First-principles data

compound & space group & functional & remark & enthalpy of formation [eV/atom] & experiment \\
\hline
BiO(IO₃) (bismuth oxide iodate) & Pca2₁ & r2SCANh & - & -0.7 & - \\
Sc₂CoCu₂ & I4/mmm & r2SCAN & - & -0.3 & - \\
SrMg₂TeO₆ & C2/m & r2SCAN & - & -2.4 & - \\
Hg₂Mo₂As₃PSe₄ & Pm & r2SCAN+rVV10 & - & -0.3 & - \\
beta-krypton difluoride & - & HSE06+D3(BJ) & doubtful: it includes the strain energy of another functional's geometry & 0.0 & KrF2 (solid): formation enthalpy 15.5 kJ/mol (298 K) \\
BaSrNi₂Zn₂Si₄ & C222 & PBEsol & - & -0.4 & - \\
CaYAuTe₃ & Cmcm & r2SCAN+rVV10 & - & -1.3 & - \\
YMg₁₄Ga & P-6m2 & r2SCAN & - & 0.0 & - \\
NbMnFeGe & F-43m & r2SCAN & - & -0.1 & - \\
Ba₃Y₄O₉ & R3 & GAM & doubtful: it includes the strain energy of another functional's geometry & -2.8 & - \\
MnCrO₃ & P-1 & r2SCAN+U & - & -2.2 & - \\
NiPd₄Se₈ & R-3m & r2SCAN & - & -0.3 & - \\
AcNiAl & P2₁3 & r2SCAN & - & -0.5 & - \\
antifluorite dipotassium oxide & - & rev-vdW-DF2 & - & -1.2 & formation enthalpy -363.2 kJ/mol (cubic, 298.15 K) \\
Mg₂RuSn & P6₃/mmc & HSE06 & doubtful: it includes the strain energy of another functional's geometry & -0.2 & - \\
Tl2FeF5 & P4/mmm & r2SCAN & - & -2.3 & - \\
AuRhS₂ & R-3m & RPA@r2SCAN & - & -0.5 & - \\
chalcopyrite cadmium tin arsenide & I-42d & BEEF-vdW & - & -0.1 & formation enthalpy -60.7 kJ/mol \\
Pd₅Ga & Cmmm & r2SCAN & - & -0.3 & - \\
Pt₂Au₃ & R-3m & r2SCAN & - & 0.0 & - \\
CaN6 & Fddd & optB88-vdW & doubtful: it includes the strain energy of another functional's geometry & -0.3 & formation enthalpy 46.15 kJ/mol (thermochemical measurement) \\
NbHfAl & Imma & PET-OMat-S (machine-learned potential) & doubtful: it relaxed to a cell whose proportions differ from the given one's by over 8% & 0.1 & - \\
Ba₈SrCa₂ & C2/m & r2SCAN & - & 0.0 & - \\
TaMoAu₂ & Pmmm & LDA & doubtful: it includes the strain energy of another functional's geometry & 0.1 & - \\
La₃MnFe₈ & R3m & r2SCAN & - & 0.2 & - \\
NiV₂Cl₆ & C2/m & r2SCAN+U & - & -1.4 & - \\
Sc₃Pt₄Si₄ & Immm & r2SCAN & - & -1.2 & - \\
La₅Ge₃ & P6₃/mcm & MACE-MPA-0 (a learned potential that was trained on PBE), at its own relaxed structure and not DFT's & - & -0.7 & - \\
double perovskite Cs₂TlAgBr₆ & - & HSEsol & - & -1.1 & - \\
Sr₂La₄As₃O₂ & I4/mmm & r2SCAN+rVV10 & - & -2.1 & - \\
Ti4CN & Imma & r2SCAN & - & -1.1 & - \\
Li₂Ti₅Mo₃O₂₀ & Pnc2 & r2SCANh & - & -2.7 & - \\